{"compound": "Fe5(TeO3)6Cl2", "space_group": "P1", "method": "r2SCAN+U+rVV10", "modulus of rigidity [GPa]": 40.1, "E [GPa]": 99.9, "ν": 0.25, "crystal density [g/cm^3]": 5.39, "hydrostatic bulk modulus [GPa]": 57.9, "universal anisotropy index A^U": 0.91}
{"compound": "rhombohedral Ba2PdAgAl6", "space_group": "R-3m", "method": "r²SCAN", "reflectance at 450 nm [%]": 56, "reflectance at 550 nm [%]": 56, "reflectance at 633 nm [%]": 55, "reflectance at 650 nm [%]": 55}
{"compound": "tetragonal AgGaI4", "space_group": "I-4", "method": "r2SCAN+rVV10", "computed E_gap [eV]": 2.64}
{"compound": "cubic KAg4Hg3F12", "space_group": "Im-3", "method": "r²SCAN", "magnetization [T]": 0.036, "spin polarization ratio at the Fermi level [%]": -89}
{"compound": "monoclinic Ti4PS5", "space_group": "C2/m", "method": "r²SCAN", "DOS(EF) [per eV per atom]": 0.53}
{"compound": "triclinic YNi3Cu9", "space_group": "P-1", "method": "DFT-LDA", "DOS within ~0.4 eV of EF [states/eV per atom]": 0.525}
{"compound": "trigonal CsNaSn2Sb2", "space_group": "P-3m1", "method": "LAK", "DOS within ~0.2 eV of EF [states/eV per atom]": 0.464}
{"compound": "monoclinic MgAl2TeO6", "space_group": "C2/c", "method": "r²SCAN", "single-crystal elastic constant C11 [GPa]": 188, "single-crystal elastic constant C12 [GPa]": 93.5, "single-crystal elastic constant C13 [GPa]": 65.5, "single-crystal elastic constant C22 [GPa]": 154, "single-crystal elastic constant C23 [GPa]": 55.2, "single-crystal elastic constant C33 [GPa]": 242}
{"compound": "orthorhombic AgZn2Al", "space_group": "Pmmm", "method": "r²SCAN", "real dielectric function ε1(633 nm)": -27, "imaginary part of the dielectric constant at a wavelength of 633 nm": 25}
{"compound": "orthorhombic K2SO4", "space_group": "Pnma", "method": "r2SCAN+rVV10", "bulk modulus K [GPa]": 39}
{"compound": "Ti6O", "space_group": "P-31m", "system": "+3.6% uniaxial strain along [0001], other dimensions held", "method": "GGA-PBEsol", "lowest zone-centre optic mode frequency (negative when imaginary) [cm^-1]": 136.3}
{"compound": "monoclinic LiInGaCl5", "space_group": "C2/c", "method": "r2SCAN+rVV10", "electric field gradient Vzz at Li [×10²¹ V/m²]": -0.23, "Li-site field-gradient asymmetry parameter": 0.14, "magnitude of e²qQ/h at the Li site [MHz]": 0.225, "highest nuclear quadrupole resonance frequency of lithium [MHz]": 0.113, "electric field gradient Vzz at In [×10²¹ V/m²]": -9.13, "In-site field-gradient asymmetry parameter": 0.28}
{"compound": "hexagonal Pu3Cl3F5", "space_group": "P-62m", "method": "r2SCAN+U", "Pu 6d electron count per atom (filled states)": 0.9, "mean energy of the filled plutonium 6d states measured from the Fermi level [eV]": -6.93, "Pu 5f electron count per atom (filled states)": 5.5, "mean energy of the filled plutonium 5f states measured from the Fermi level [eV]": -1.77, "Cl 3p electron count per atom (filled states)": 5.4, "mean energy of the filled chlorine 3p states measured from the Fermi level [eV]": -4.93}
{"compound": "wurtzite AlN", "space_group": "P63mc", "system": "defect pair of a scandium substitutional on aluminum and a titanium substitutional on aluminum", "method": "HSE", "binding energy of the complex (energy released on pairing) for Sc_{Al}⁰ + Ti_{Al}⁺ -> (Sc_{Al}-Ti_{Al})⁺ [eV]": 0.07, "binding energy of the complex (energy released on pairing) for Sc_{Al}⁰ + Ti_{Al}⁰ -> (Sc_{Al}-Ti_{Al})⁰ [eV]": 0.09, "binding energy of the complex (energy released on pairing) for Sc_{Al}⁰ + Ti_{Al}⁻ -> (Sc_{Al}-Ti_{Al})⁻ [eV]": 0.25}
{"compound": "FeCo7", "space_group": "P4/mmm", "method": "r²SCAN", "hyperbolic bandwidth [eV]": 0.00, "mean imaginary part of the interband dielectric function from 800 to 2500 nm": 31}
{"compound": "orthorhombic WIr2", "space_group": "Pnma", "system": "(210) face", "method": "r²SCAN", "work function [eV]": 5.14}
{"compound": "PaPtCuSi2", "space_group": "I-4m2", "method": "r²SCAN", "V/N [Å³/atom]": 16.3}
{"compound": "tetragonal TiO2", "space_group": "P42/nnm", "method": "r²SCAN", "V/N [Å³/atom]": 16.6, "expt.": "TiO2 (P42/mnm): volume = 10.41 Å³/atom (diffraction)"}
{"compound": "orthorhombic CaLa4P5", "space_group": "Immm", "method": "r2SCAN+rVV10", "modulus of rigidity [GPa]": 33.9, "E [GPa]": 87.7, "ν": 0.29, "crystal density [g/cm^3]": 4.58, "hydrostatic bulk modulus [GPa]": 71.0, "universal anisotropy index A^U": 0.85}
{"compound": "Mo2C", "space_group": "Pbcn", "system": "(110) surface, 11.1 Å film", "method": "HSE", "work function [eV]": 3.82, "expt.": "Mo2C (phase not stated): work function = 4.74 eV"}
{"compound": "NiFeCr4S8", "space_group": "F-43m", "method": "r²SCAN", "electric field gradient Vzz at Cr [×10²¹ V/m²]": -0.60, "Cr-site field-gradient asymmetry parameter": 0.20, "magnitude of e²qQ/h at the Cr site [MHz]": 2.18, "highest nuclear quadrupole resonance frequency of chromium [MHz]": 1.10}
{"compound": "tetragonal MgTi2Pt2CuZn2", "space_group": "P-4m2", "method": "r²SCAN", "Ti 3d projected DOS at the Fermi level (states/eV per Ti atom)": 1.48, "Pt 5d projected DOS at the Fermi level (states/eV per Pt atom)": 0.14, "Cu 3d projected DOS at the Fermi level (states/eV per Cu atom)": 0.28, "Zn 3d projected DOS at the Fermi level (states/eV per Zn atom)": 0.009}
{"compound": "Ca2(O2)F2", "space_group": "C2/m", "system": "temperature: 300", "method": "Boltzmann equation in PET-MAD, on a structure that the potential relaxed and DFT didn't", "relative coherence contribution to the lattice thermal conductivity at 300 K (BTE, machine-learned potential) [%]": 5.28, "four-phonon scattering fraction for heat-carrying phonons at 300 K (BTE, MLIP) [%]": 10.3, "MLIP-BTE mean free path Λ50 at 50% thermal conductivity accumulation at 300 K [nm]": 11.7, "MLIP lattice thermal conductivity in the a direction at 300 K from the phonon BTE [W m⁻¹ K⁻¹]": 8.77, "lattice thermal conductivity along the b axis at 300 K from the Boltzmann transport equation with a machine-learning potential [W m⁻¹ K⁻¹]": 8.73, "MLIP-based BTE lattice thermal conductivity along c at 300 K [W m⁻¹ K⁻¹]": 7.61}
{"compound": "cubic Pb2AlNbO6", "space_group": "Fm-3m", "method": "HSE", "V/N [Å³/atom]": 12.0}